DFT results

compound	symmetry	case	method	remark	result	observed
Mg4B7F	P-3m1	-	DFT-r2SCAN	-	α²F-weighted log-average phonon energy from r2SCAN 60.0 meV; λL (clean limit, r2SCAN) 54 nm; clean-limit coherence length (r2SCAN) 39 nm; superconducting gap variation over the Fermi surface (r2SCAN) 171 %; λ⟨ω²⟩ (r2SCAN) 2876 meV²	-
BaCaCoO4 (barium calcium cobalt oxide)	P21/m	-	r2SCAN+U and HSE06	has imaginary modes	high-frequency dielectric constant 3.76; index of refraction 1.94; birefringence magnitude 0.081; reflectivity below the band gap 0.102; optical polarizability 12.7 Å³ per formula unit; highest polar LO phonon frequency 782 1/cm	-
SnGe3O6	R3	at 1.5 GPa	rVV10	-	cell volume per atom 14.1 Å^3/atom	-
Br4Ge	I-42m	P = 6 GPa	MACE-MPA-0+D3(BJ) (machine-learned potential)	-	cell volume per atom 26.5 Å^3/atom	Br4Ge (P21/c) at ambient pressure: volume = 34.68 Å³/atom (93 K, diffraction)
CuInZrSe3 (copper indium zirconium selenide)	P21/m	-	DFT-r2SCAN	-	convex hull distance ΔE_hull 61 meV/atom; E_coh 4.22 eV atom⁻¹; density 5.72 g cm⁻³	-
TaIr intermetallic	Pmma	Cu atom occupying an Ir lattice site (Cu_Ir) (site 1 of 2), 1 out of 12	r2SCAN+rVV10	-	N(E) within ~0.4 eV of EF 0.720 states/eV per atom	-
In2AlGa3N6 (indium aluminum gallium nitride)	P1	-	MACE-MPA-0 (machine-learned potential)	-	Hill shear modulus 79.85 GPa; Hill-averaged Young's modulus 202.9 GPa; Poisson's ratio (Voigt–Reuss–Hill average) 0.271; Vickers hardness HV from an empirical formula 12.06 GPa; polycrystalline longitudinal sound velocity 6.522 km/s; transverse acoustic velocity vT in polycrystalline form 3.657 km/s	-
TlCuHfTe3 (thallium copper hafnium telluride)	Pnma	-	r2SCAN+rVV10	-	lattice thermal conductivity κa at 300 K from r2SCAN BTE calculations 0.21 W/mK; κL along b at 300 K (r2SCAN, phonon BTE) 0.81 W/mK; lattice thermal conductivity κL in the c direction at 300 K from the phonon BTE with the r2SCAN functional 0.37 W/mK; Λ at κ_cum/κL = 0.5 (r2SCAN phonon BTE, 300 K) 4.7 nm; isotope-pure κph at T = 300 K, averaged over directions (BTE, r2SCAN) 0.46 W/mK; four-phonon scattering fraction for heat-carrying modes at 300 K from the Boltzmann transport equation with r2SCAN 29.2 %	-